DFT results

[r2SCAN] CsNaCdS₂ [No. 119]: bulk modulus B = 24 GPa
[r²SCAN+U] Li₂CaNpBr₈ [No. 2]: μ_Np = 2.98 μ_B
[r2SCAN] K₂SiAs₂ [No. 72]: shear elastic modulus = 12 GPa, Young's modulus E = 31 GPa
[r2SCAN] SrMn₂Ge₂ [No. 139]: net magnetization = 0.00 μB/atom
[vdW-DF3-opt2] rock-salt cesium hydride [No. 225]: bulk modulus B = 10 GPa [experiment: bulk modulus 8 GPa (powder, high-pressure X-ray diffraction)]
[r²SCAN+rVV10] KCrSnTe3 [P21/m]: potassium 3p occupation number per atom = 6.0, occupied K 3p band center relative to the valence band maximum = -14.70 eV, chromium 3d occupation number per atom = 4.8, occupied Cr 3d band center relative to the valence band maximum = -2.30 eV, tin 5s occupation number per atom = 1.7, occupied Sn 5s band center relative to the valence band maximum = -6.53 eV
[r2SCAN] terbium mononitride [No. 225]: Tb root mean square displacement (1D RMSD) at 298 K = 0.060 Å, N root mean square displacement (1D RMSD) at 298 K = 0.071 Å
[r2SCAN] Zr₂TiZnN [No. 123]: net magnetization = 0.18 μB/atom
[r²SCAN+rVV10] C₇H₉Br₄NTi [No. 41]: main component V_zz of the EFG tensor at N = -4.01 ×10²¹ V/m², quadrupole asymmetry parameter for nitrogen = 0.44, absolute value of eQV_zz/h at the nitrogen nucleus = 1.98 MHz, highest NQR transition frequency for N = 1.70 MHz, main component V_zz of the EFG tensor at Ti = 5.44 ×10²¹ V/m², quadrupole asymmetry parameter for titanium = 0.20
[r2SCAN] Y2Ni2Pt [Immm]: R(450 nm) = 57 %, R(550 nm) = 54 %, R(633 nm) = 55 %, R(650 nm) = 54 %
[r2SCAN] Zn₂SiO₅ [No. 44]: zinc 3d occupation number per atom = 9.9, occupied Zn 3d band center relative to the valence band maximum = -4.85 eV, silicon 3p occupation number per atom = 0.9, occupied Si 3p band center relative to the valence band maximum = -5.27 eV, oxygen 2p occupation number per atom = 5.0, occupied O 2p band center relative to the valence band maximum = -3.85 eV
[r²SCAN+U] CoPdF₆ [No. 148]: in-plane (ab) electron effective mass = 5.3 mₑ, electron m* (∥ c) = 2.5 mₑ